{"formula": "ordered ZnTe₀.₅Se₀.₅", "sg": "R3m", "xc": "r²SCAN", "density [g/cm³]": 5.46, "energy above competing phases [meV/atom]": 31, "cohesive energy [eV/atom]": 2.61}
{"formula": "NdIrSi₃", "sg": "I4mm", "xc": "r²SCAN", "electron phonon coupling lambda": 0.44, "three lowest branches share of lambda [%]": 22, "superconducting temperature without 4f moments [K]": 0.71, "superconducting temperature anisotropic without 4f moments [K]": 0.79, "superconducting temperature by McMillan's formula without 4f moments [K]": 0.85, "superconducting temperature by Allen and Dynes formula without 4f moments [K]": 0.87}
{"formula": "KAgUSe3", "sg": "Cmcm", "xc": "r2SCAN+rVV10", "volume [Å³/atom]": 27.2}
{"formula": "KCu₄S₃", "sg": "P4/mmm", "experiment": "resistivity 120 μΩ cm (single crystal, in the basal plane, 295 K, dc four-probe), resistivity 244 μΩ cm (polycrystal, 298 K, conductivity, pressed pellet)", "xc": "r²SCAN", "resistivity at 300 K (a) [μΩ cm]": 57, "resistivity at 300 K (c) [μΩ cm]": 310}
{"formula": "alpha-ScO(OH)", "xc": "r2SCAN+rVV10", "net magnetic moment [μB/atom]": 0.00}
{"formula": "MnSc2Se4", "sg": "Fd-3m", "experiment": "saturation moment per atom 0.6786 μB (single crystal, in a saturating field, 0.5 K, pulsed-field magnetization to 23 T)", "xc": "r²SCAN", "net magnetic moment [μB/atom]": 0.00}
{"formula": "E-Mg₃Cr₂Al₁₈(1 0 0) surface", "case": "outermost layer 4 Al, subsurface Al", "xc": "r²SCAN", "work function [eV]": 4.27}
{"formula": "Y₃Sc₄Se₈", "sg": "R3̄m", "xc": "r²SCAN", "formation energy [eV/atom]": -1.99}
{"formula": "AuSbO3", "sg": "C2/m", "case": "Mg on Sb's site", "xc": "r2SCAN with HSE06 band edges", "remark": "further charges may be stable; The perfect crystal gains by a distortion that a defect or a carrier set off in another calculation, so it is probably unstable at 0 K, and these numbers are for the undistorted form", "unpaired electrons (charge 0)": 1}
{"formula": "VMo₃", "sg": "Fm3̄m", "xc": "GGA-PBEsol", "elastic constant C44 [GPa]": 92.81, "Poisson's ratio (Hill average)": 0.311, "longitudinal speed of sound in a polycrystal [km/s]": 6.563, "transverse speed of sound in a polycrystal [km/s]": 3.438, "elastic Debye temperature [K]": 467.3}
{"formula": "Cs2CaPaS4", "sg": "P2/m", "xc": "r2SCAN+rVV10", "largest spin moment within a sphere [μB]": 0.92}
{"formula": "Ta₄Nb₃", "sg": "P6/mmm", "xc": "GGA-PBEsol", "density of states within about 0.4 eV of the Fermi level [states/eV per atom]": 0.969}
{"formula": "InAlAs (In content 81.25%)/In₀.₃₁₂₅Ga₀.₆₈₇₅As₀.₈₇₅Sb₀.₁₂₅, strained to InP (001)", "xc": "HSE06+SOC", "electron barrier from the first layer into the second [eV]": -0.028, "hole barrier from the first layer into the second [eV]": -0.199, "calculated first layer's gap [eV]": 0.751, "calculated second layer's gap [eV]": 0.524}
{"formula": "C₈H₇KO₂Se", "sg": "P2₁/c", "xc": "HSE", "calculated layer band gap [eV]": 3.90}
{"formula": "Hf₀.₆₉Sc₀.₃₁Ox glass", "xc": "r2SCAN with HSE06's shift", "remark": "a learned potential made the glass", "calculated Tauc gap [eV]": 5.50, "refractive index at 633 nm": 2.089}
{"formula": "Li6As2O6SeS", "sg": "R3", "xc": "MACE-MPA-0 (machine-learned potential)", "remark": "doubtful: it relaxed to a cell whose proportions differ from the given one's by over 8%", "formation energy [eV/atom]": -1.28}